Calculated properties

We ran r2SCAN meta-GGA on In₃Al₃As₄P₂ (Cm) (at p = 1.5 GPa) and found that its a-axis lattice constant is 15.16 Å, its unit-cell edge length b is 4.075 Å, its c lattice constant is 9.742 Å, its D_calc is 4.515 g/cm³, its average nearest-neighbour interatomic distance is 2.444 Å and its shortest In–neighbor distance in the first coordination shell is 2.521 Å.
When cubic boron antimonide is calculated with r2SCAN meta-GGA, the a-axis lattice constant is 5.248 Å.
We ran r2SCAN meta-GGA on Hf2SSeTe2 (Pmm2) (at 1 GPa) and found that its a-axis lattice constant is 3.799 Å, its unit-cell edge length b is 12.16 Å, its c lattice constant is 7.373 Å, its D_calc is 7.051 g/cm³, its average nearest-neighbour interatomic distance is 2.615 Å and its shortest Se–neighbor distance in the first coordination shell is 2.512 Å.
When NbPt₂Pd₆ (C2/m) is calculated with r2SCAN meta-GGA, the a-axis lattice constant is 11.76 Å, the unit-cell edge length b is 3.911 Å, the c lattice constant is 6.242 Å, the D_calc is 13.65 g/cm³, the average nearest-neighbour interatomic distance is 2.741 Å and the conventional unit cell angle β is 108.1 deg.
We ran HSE06 hybrid DFT on zircon-type ScVO4 (I41/amd) (+3% biaxial strain in the (001) plane) and found that its a-axis lattice constant is 6.992 Å, its c lattice constant is 5.999 Å, its D_calc is 3.621 g/cm³, its average nearest-neighbour interatomic distance is 1.787 Å, its shortest V–neighbor distance in the first coordination shell is 1.700 Å and its longest center-to-vertex distance in the V coordination polyhedron is 1.700 Å. In the lab, unstrained ScVO4 (I41/amd) shows a = 6.788, c = 6.139 Å (296 K, diffraction) and a density of 3600 kg/m³.
When Au at the Pd position (site 2 of 3) in Lu₃Pd₄ (R3̄) (1-in-16 replacement) is calculated with r2SCAN meta-GGA, the a-axis lattice constant is 12.90 Å, the c lattice constant is 5.654 Å, the average of the 8 shortest interatomic distances from the doping site is 2.943 Å and the per-atom volume change ΔV/V_0 is 0.569 %.
When lillianite Pb₃Bi₂S₆ is calculated with r2SCAN+rVV10, the a-axis lattice constant is 4.088 Å, the unit-cell edge length b is 13.392 Å and the c lattice constant is 20.708 Å. In experiments on Pb3Bi2S6 (Cmcm), a = 4.09, b = 13.58, c = 20.51 Å (diffraction, on the paper's own axes).
When Au₅Ag (Cmmm) (ε_[010] = +1%, uniaxial) is calculated with r2SCAN meta-GGA, the a-axis lattice constant is 4.064 Å, the unit-cell edge length b is 12.66 Å, the c lattice constant is 4.080 Å, the D_calc is 17.28 g/cm³, the average nearest-neighbour interatomic distance is 2.879 Å and the shortest Ag–neighbor distance in the first coordination shell is 2.879 Å.
We ran r2SCAN meta-GGA on ordered PbSnS₁.₅Te₀.₅ (Pmm2) (ε_[100] = -3.6%, uniaxial) and found that its a-axis lattice constant is 4.098 Å, its unit-cell edge length b is 6.077 Å, its c lattice constant is 8.953 Å, its D_calc is 6.522 g/cm³, its average nearest-neighbour interatomic distance is 2.845 Å and its shortest Sn–neighbor distance in the first coordination shell is 2.732 Å.
When K₃B₆O₁₀Br (R3m) is calculated with DFT (PBEsol), the a-axis lattice constant is 10.105 Å and the c lattice constant is 8.895 Å. When K3B6O10Br (R3m) is measured, a = 10.125, c = 8.869 Å (296 K, diffraction).
We ran r2SCAN+D4 on CdCl2-type manganese chloride and found that its a-axis lattice constant is 3.668 Å and its c lattice constant is 17.611 Å. In experiments on MnCl2 (R-3m), a = 3.69, c = 17.51 Å (C19).
When AuGeTe₄ (C2/m) (ε_biax = -1.2% in the (010) plane) is calculated with DFT (PBEsol), the a-axis lattice constant is 12.48 Å, the unit-cell edge length b is 4.229 Å, the c lattice constant is 7.000 Å, the D_calc is 8.419 g/cm³, the average nearest-neighbour interatomic distance is 2.795 Å and the shortest Te–neighbor distance in the first coordination shell is 2.757 Å.
We ran DFT (PBEsol) on SrMgCoGa₂ (P4/mmm) (treated as non-magnetic) and found that its a-axis lattice constant is 4.602 Å, its c lattice constant is 4.768 Å, its D_calc is 5.102 g/cm³ and its average nearest-neighbour interatomic distance is 2.508 Å.
When Mn₂SCl₂ (C2/m) is calculated with r2SCAN+rVV10, the a-axis lattice constant is 6.308 Å, the unit-cell edge length b is 3.652 Å and the c lattice constant is 8.795 Å.
We ran DFT (PBEsol) on ThCr₂Ge₂ (I4/mmm) (at p = 5 GPa) and found that its a-axis lattice constant is 4.038 Å, its c lattice constant is 10.49 Å, its D_calc is 9.340 g/cm³, its average nearest-neighbour interatomic distance is 2.576 Å, its shortest Cr–neighbor distance in the first coordination shell is 2.440 Å and its longest center-to-vertex distance in the Cr coordination polyhedron is 2.440 Å. Experiment gives ThCr2Ge2 (ThCr2Si2 type, I4/mmm) at ambient pressure a = 4.11, c = 10.83 Å.
We ran HSE06 hybrid DFT on Re at the Nb position in monoclinic wolframite scandium niobate (1-in-4 replacement) and found that its a-axis lattice constant is 4.790 Å, its unit-cell edge length b is 5.652 Å, its c lattice constant is 5.117 Å, its average of the 6 shortest interatomic distances from the doping site is 1.966 Å and its per-atom volume change ΔV/V_0 is -0.167 %.
When klockmannite copper(II) selenide is calculated with vdW-DF2, the a-axis lattice constant is 4.166 Å and the c lattice constant is 18.312 Å. In the lab, it shows a = 3.939, c = 17.25 Å (klockmannite (covellite type)).
When tetragonal zirconium trialuminide is calculated with vdW-DF2, the a-axis lattice constant is 4.057 Å and the c lattice constant is 17.561 Å. As measured, it has a = 4.007, c = 17.286 Å (D0_23).
When α-manganese(II) sulfide is calculated with SCAN, the a-axis lattice constant is 5.152 Å. When it is measured, a = 5.224 Å (face-centred cubic).
We ran r2SCAN meta-GGA on Al at the Zn position (site 3 of 6) in ordered ZnS₀.₁₂₅Se₀.₈₇₅ (P1) (1-in-24 replacement) and found that its a-axis lattice constant is 6.921 Å, its unit-cell edge length b is 7.665 Å, its c lattice constant is 7.665 Å, its average of the 4 shortest interatomic distances from the doping site is 2.418 Å and its per-atom volume change ΔV/V_0 is 1.132 %.
We ran r2SCAN meta-GGA on Ti₃Bi₂ (R3̄m) and found that its a-axis lattice constant is 5.947 Å, its c lattice constant is 20.89 Å, its D_calc is 8.744 g/cm³ and its average nearest-neighbour interatomic distance is 2.872 Å.
We ran HSE06 hybrid DFT on CsAlTe2 (Immm) (at 4 GPa) and found that its a-axis lattice constant is 6.239 Å, its unit-cell edge length b is 7.626 Å, its c lattice constant is 11.51 Å, its D_calc is 5.033 g/cm³, its average nearest-neighbour interatomic distance is 2.825 Å and its shortest Cs–neighbor distance in the first coordination shell is 3.571 Å.
We ran r2SCAN meta-GGA on Ge at the Te position in zinc-blende ZnTe (1-in-16 replacement) and found that its a-axis lattice constant is 6.081 Å, its average of the 4 shortest interatomic distances from the doping site is 2.427 Å and its per-atom volume change ΔV/V_0 is -1.597 %.
When Ag2SnSbSe4 (P2/m) (-2.4% biaxial strain in the (001) plane) is calculated with r2SCAN meta-GGA, the a-axis lattice constant is 6.794 Å, the unit-cell edge length b is 3.958 Å, the c lattice constant is 7.187 Å, the D_calc is 7.002 g/cm³, the average nearest-neighbour interatomic distance is 2.817 Å and the shortest Se–neighbor distance in the first coordination shell is 2.800 Å.
We ran vdW-DF2 on GdAg₂ (I4/mmm) and found that its a-axis lattice constant is 3.946 Å and its c lattice constant is 9.572 Å. As measured, it has a = 3.728, c = 9.296 Å (MoSi2 type, X-ray diffraction).
When Hg₇S₂Te₅ (R3m) (at p = 1.5 GPa) is calculated with r2SCAN meta-GGA, the a-axis lattice constant is 4.478 Å, the c lattice constant is 76.81 Å, the D_calc is 7.865 g/cm³, the average nearest-neighbour interatomic distance is 2.700 Å, the shortest S–neighbor distance in the first coordination shell is 2.540 Å and the longest center-to-vertex distance in the S coordination polyhedron is 2.665 Å.
When Se at the S position (4-fold site) in BaCo₂S₃ (Cmcm) (1-in-12 replacement) is calculated with r2SCAN meta-GGA, the a-axis lattice constant is 8.909 Å, the unit-cell edge length b is 11.40 Å, the c lattice constant is 5.213 Å, the average of the 4 shortest interatomic distances from the doping site is 2.431 Å and the per-atom volume change ΔV/V_0 is 1.527 %.
We ran r2SCAN meta-GGA on Ga substituting for In (site 2 of 5) in Mg3AgIn12 (P4/mmm) (8.33% Ga) and found that its a-axis lattice constant is 4.574 Å, its c lattice constant is 17.99 Å, its average of the 12 shortest interatomic distances from the doping site is 3.121 Å and its per-atom volume change ΔV/V_0 is -1.899 %.
When BeZn₃Se₃Te (R3m) is calculated with r2SCAN meta-GGA, the a-axis lattice constant is 4.006 Å, the c lattice constant is 39.40 Å, the D_calc is 5.183 g/cm³ and the average nearest-neighbour interatomic distance is 2.431 Å.
When WSeTe (C2/m) (ε_biax = -1% in the (100) plane) is calculated with r2SCAN+D3(BJ), the a-axis lattice constant is 15.06 Å, the unit-cell edge length b is 3.323 Å, the c lattice constant is 6.171 Å, the D_calc is 9.200 g/cm³, the average nearest-neighbour interatomic distance is 2.608 Å and the shortest Te–neighbor distance in the first coordination shell is 2.814 Å.
When SnSiO4 (Cmmm) is calculated with r2SCAN meta-GGA, the a-axis lattice constant is 6.254 Å, the unit-cell edge length b is 6.426 Å, the c lattice constant is 2.950 Å, the D_calc is 5.903 g/cm³ and the average nearest-neighbour interatomic distance is 1.834 Å.
When GaNbO4 (C2/m) (+0.75% biaxial strain in the (001) plane) is calculated with r2SCAN meta-GGA, the a-axis lattice constant is 12.58 Å, the unit-cell edge length b is 3.823 Å, the c lattice constant is 6.592 Å, the D_calc is 4.992 g/cm³, the average nearest-neighbour interatomic distance is 1.888 Å and the shortest O–neighbor distance in the first coordination shell is 1.795 Å. Experimentally, GaNbO4 (C2/m) has a = 12.66, b = 3.792, c = 6.615 Å (diffraction, on the paper's own axes).